Computed values

silver palladium selenide (AgPdSe3) [C2/m, no. 12] by HSE06 -> computed E_gap 0.00 eV
ZnAl2Se4 [I4122] by r²SCAN -> computed E_gap 2.41 eV; vs experiment: ZnAl2Se4 (I-4): band gap 3.5 eV (single crystal, 298 K)
chromium titanium fluoride (CrTi2F9) [C2, no. 5] by HSE06 -> computed E_gap 2.68 eV
Al3BP3As [Pmm2, no. 25], +1% biaxial strain parallel to (001), zero out-of-plane strain by LDA -> computed E_gap 0.71 eV
RbK2CoH6 [Fm-3m] by HSE06 -> computed E_gap 4.58 eV
ordered In0.5Al0.5S (010) surface [Ima2, no. 46], d_slab = 4.5 Å by mBEEF -> computed E_gap 2.34 eV
potassium rubidium platinum hydride (KRb3Pt2H4) [P-4m2, no. 115], -2.4% uniaxial deformation along [100] by ωB97X -> computed E_gap 6.84 eV
Mg8Ge3SiO16 [P-4m2, no. 115] by HSE06 -> computed E_gap 5.55 eV
sulvanite Cu3NbTe4 [P-43m] by HSE06 -> computed E_gap 1.58 eV
barium lanthanum zinc selenide (BaLa2ZnSe5) [P21/c, no. 14] by r2SCAN+rVV10 -> computed E_gap 2.32 eV
Ba3Bi2PaO9 [P-3m1] by r²SCAN -> computed E_gap 0.00 eV
K2MgAu2 intermetallic [Immm, no. 71] by r2SCAN+rVV10 -> computed E_gap 0.00 eV
K4La3NpTe8 [R-3m] by HSE06 -> computed E_gap 1.75 eV
Ni5Pd4Pt intermetallic [P4/mmm, no. 123] by r²SCAN -> computed E_gap 0.00 eV
niobium antimonide (Nb3Sb) [Pm-3n, no. 223], under an applied pressure of 8 GPa by HSE06 -> computed E_gap 0.00 eV; vs experiment: Nb3Sb (Pm-3n) at ambient pressure: band gap 0 eV (a metal, no gap)
rhodium molybdenum oxide (RhMoO5) [Pmma, no. 51] by PBEsol+DMFT -> computed E_gap 0.00 eV